Simulation summary

At the r2SCAN meta-GGA level, monoclinic intermetallic Sr2Ca3Zn4 (P2_1/c) shows a shear modulus of 9.4 GPa, a Young's modulus of 25.2 GPa, a Poisson ratio of 0.35, a density of 3.40 g/cm³, a hydrostatic bulk modulus of 26.6 GPa and a universal anisotropy index of 1.3. According to r2SCAN meta-GGA, monoclinic sodium nickelate (under biaxial strain of -1.5% in the (001) plane) has a largest spin moment on one atom of 0.836 μB, an energy relative to the unstrained cell of 4.647 meV/atom and a mean in-plane stress, positive in tension of -5.075 GPa. In the lab, unstrained NaNiO2 (monoclinic Jahn-Teller distorted layered structure, C2/m) shows an ordered moment of 1 μB (powder, for Ni, neutron diffraction). At the r2SCAN meta-GGA level, orthorhombic intermetallic Au4MnGa (Cmmm) shows a bulk modulus of 129 GPa. According to r2SCAN meta-GGA, orthorhombic NaBC7 (Pmm2) has a bulk modulus of 117 GPa. According to DFT (PBEsol), orthorhombic intermetallic Mn3Ga (Pmm2) (remark: doubtful) has an energy relative to the P63/mmc structure of 12.45 meV/atom, a Poisson's ratio (Hill average) of 0.297, a longitudinal speed of sound in a polycrystal of 5.295 km/s, a transverse speed of sound in a polycrystal of 2.846 km/s and an elastic Debye temperature of 418.2 K. At the r2SCAN meta-GGA level, tetragonal hafnium copper gallium germanide HfCuGaGe (P4/nmm) shows a colour CIELAB (L*) of 73, a colour CIELAB (a*) of 8, a colour CIELAB (b*) of 1 and a colour CIELAB (C*) of 8. According to r2SCAN meta-GGA, a neutral missing N atom in antiperovskite Cr3AsN (N-rich conditions) has a formation energy of 2.79 eV. According to HSE06 hybrid DFT, beta-silicon nitride (strained +1.12% in shear between [0001] and [1-100]) has a theoretical smallest direct gap of 6.023 eV. In experiments on unstrained Si3N4 (γ, spinel, Fd-3m), the band gap is 5.05 eV. At the HISS level, tetragonal intermetallic UPt2In (I4/mmm) (under biaxial strain of +3% in the (001) plane) shows a theoretical band gap of 0.00 eV. At the r2SCAN+rVV10 level, Mg3TeO5 (P21/m) shows a formation energy of -2.39 eV/atom. At the r2SCAN meta-GGA level, orthorhombic intermetallic VW3Mo4 (Pmmm) (remark: metallic, and in good metals electrons carry most of the heat) shows a bulk over shear modulus of 2.13, a longitudinal sound speed of 5.87 km/s, a transverse sound speed of 3.16 km/s, a mean sound speed of 3.52 km/s, a Debye temperature of 421 K and a minimum lattice thermal conductivity of 1.1 W/(m K). According to r2SCAN+rVV10, the cubic AlP(100)/tetragonal CaHCl(001) interface has a work of separation of 0.57 J/m², a shortest distance across of 2.59 Å and an interface dipole of 0.92 eV.